[experimental] BaSb2S4 (P21/c, 56 atoms per cell, diffraction): unit cell volume = 1489 Å³
[experimental] SmO (rock salt, Fm-3m, 8 atoms per cell, powder): unit cell volume = 120.7 Å³
[experimental] Pr2TeO2 (I4/mmm, 10 atoms per cell, diffraction): unit cell volume = 211.5 Å³
[experimental] ZrRh3 (Cu3Au type, Pm-3m, Z = 1): unit cell volume = 60.51 Å³
[experimental] MgSiO3 (Pbcn, 40 atoms per cell, diffraction): unit cell volume = 430.1 Å³
[experimental] TiSb2 (I4/mcm, Z = 4, 293 K, diffraction): unit cell volume = 258.1 Å³
[experimental] CsBe2F5 (P4132, 32 atoms per cell, diffraction): unit cell volume = 499.8 Å³
[experimental] Rb2Bi2Se3O9F2 (Cm, Z = 2, 293 K, diffraction): unit cell volume = 601.8 Å³
[experimental] NiTe (NiAs type (B8), P63/mmc, Z = 2): unit cell volume = 72.93 Å³
[experimental] EuInAg5 (Pnma, Z = 4, 296 K, diffraction): unit cell volume = 588.8 Å³
[experimental] Ta2Sn2O7 (sukulaite, Fd-3m, 88 atoms per cell): unit cell volume = 1181 Å³
[experimental] BaBi2Ta2O9 (layered perovskite, I4/mmm, 28 atoms per cell, powder X-ray diffraction): unit cell volume = 398.5 Å³